1. MgMoO6Te in P2_12_12: r2SCAN+rVV10 effective mass of electrons in the layer plane 1.2 mₑ, density-of-states mass of conduction electrons 3.8 mₑ, electron effective density of states (Nc) at 300 K 1.9e+20 cm⁻³, ΔE to next CB 0.00 eV, hole mass 4.5 mₑ, intralayer hole effective mass 6.1 mₑ
2. Au3MnPd6 in Pbam: DFT (r2SCAN) Mn 3d contribution to N(E_F) in states per eV per Mn atom 0.075, Pd 4d contribution to N(E_F) in states per eV per Pd atom 0.66, Au 5d contribution to N(E_F) in states per eV per Au atom 0.15
3. CaGa2GePd in Imm2: DFT (r2SCAN) main component V_zz of the EFG tensor at Ca 0.41 ×10²¹ V/m², (V_xx − V_yy)/V_zz at the Ca site 0.10, modulus of the calcium nuclear quadrupole coupling e²Qq/h 0.406 MHz, highest NQR transition frequency for Ca 0.087 MHz, main component V_zz of the EFG tensor at Pd 2.98 ×10²¹ V/m², (V_xx − V_yy)/V_zz at the Pd site 0.12
4. Ba2GaZn4 in P2_1/m: DFT (r2SCAN) (remark: metallic, and in good metals electrons carry most of the heat) bulk modulus divided by modulus of rigidity 3.17, longitudinal sound velocity 2.91 km s⁻¹, sound velocity v_T (shear mode) 1.37 km s⁻¹, Debye-averaged speed of sound 1.54 km s⁻¹, T_Debye 156 K, κ_L,min 0.36 W/(m K)
5. Ir2Te3 in Pbcn: DFT (r2SCAN) g(E_F) 0.066 per eV per atom
6. WMo2Se6 in P-6m2: r2SCAN+rVV10 energy above the hull (EAH) 9 meV per atom, cohesive energy 4.77 eV per atom, mass density 7.36 g/cc, energy of formation including the spin-orbit interaction -0.689 eV per atom
7. Cs3RbAuCl3 in Pm-3m: DFT (r2SCAN) theoretical minimum vertical gap between the valence and conduction bands 3.28 eV
8. CuIr3Zn4 in I4/mmm: DFT (r2SCAN) NN Cu–Zn separation 2.58 Å, NN Ir–Zn separation 2.58 Å
9. C2H4N4S in P21/c: r2SCAN+rVV10 bulk modulus divided by modulus of rigidity 2.44, longitudinal sound velocity 4.00 km s⁻¹, sound velocity v_T (shear mode) 2.06 km s⁻¹, Debye-averaged speed of sound 2.31 km s⁻¹, T_Debye 321 K, κ_L,min 0.99 W/(m K)
10. Ga5LuNd2O12 in I4_122: DFT (r2SCAN) cell volume per atom 12.0 Å³ per atom
11. Ag3Br2F6Ni in C2/m: r2SCAN+U formation energy -1.22 eV per atom
12. LaAuIn in P-62m: DFT (r2SCAN) main component V_zz of the EFG tensor at La -2.41 ×10²¹ V/m², (V_xx − V_yy)/V_zz at the La site 0.49, modulus of the lanthanum nuclear quadrupole coupling e²Qq/h 12.0 MHz, highest NQR transition frequency for La 2.51 MHz, main component V_zz of the EFG tensor at In 5.83 ×10²¹ V/m², (V_xx − V_yy)/V_zz at the In site 0.03
13. MnAgZn6 in P4/mmm: DFT (r2SCAN) (remark: metallic, and in good metals electrons carry most of the heat) bulk modulus divided by modulus of rigidity 2.94, longitudinal sound velocity 4.22 km s⁻¹, sound velocity v_T (shear mode) 2.04 km s⁻¹, Debye-averaged speed of sound 2.30 km s⁻¹, T_Debye 281 K, κ_L,min 0.78 W/(m K)
14. (11-20)-oriented Co3FePd2 surface in P3m1, 3.9 Å thick film: DFT (LDA) net magnetization 1.51 μB per atom
15. AlCu2LaZn in I-4m2: DFT (r2SCAN) bare intraband plasma frequency ħω_p 5.05 eV, lowest of the three principal unscreened plasma energies 4.19 eV, lowest plasmon energy ħω_pl 12.78 eV, −ε_1/ε_2 at 633 nm 0.36, solar-weighted absorptance of an optically thick sample 32 %, luminous transmittance of a 10 nm thick film 30 %
16. BiKS2 in P-3m1: hybrid DFT (HSE06) cell volume per atom 27.5 Å³ per atom [experiment: BiKS2 (R-3m): volume = 27.18 Å³/atom (293 K, diffraction)]